Q: What does PBE give for triclinic BaGa₂SiS₆ (P1)?
A: The atomic volume is 23.9 Å³/atom.

Experimentally, ZnS (F-43m) at ambient pressure has a volume of 19.84 Å³/atom (diffraction).
Task: estimate the CHGNet 0.3.0 (machine-learned potential) result for zinc-blende ZnS (F4̄3m) (under 12 GPa pressure).
Answer: atomic volume 17.9 Å³/atom

Task: estimate the r2SCAN result for tetragonal Mo₅SiP₂ (I4/mcm).
Answer: atomic volume 13.9 Å³/atom

Q: What does r2SCAN+rVV10 give for rhombohedral Sn₃(BO₃)F₃ (R3)?
A: The atomic volume is 15.6 Å³/atom.

In experiments on LiGa (Fd-3m), the volume is 14.54 Å³/atom (diffraction).
Q: What does PW91 give for B32 LiGa?
A: The atomic volume is 15.4 Å³/atom.

Q: What does r2SCAN give for Cu2TlIn6Bi (P4mm)?
A: The atomic volume is 24.9 Å³/atom.

Task: estimate the r2SCAN result for rhombohedral Al₆Si₄Sb (R3̄c).
Answer: atomic volume 18.1 Å³/atom

Q: What does r2SCAN+rVV10 give for rhombohedral Cs₂BrCl₅ (R3̄m)?
A: The atomic volume is 31.3 Å³/atom.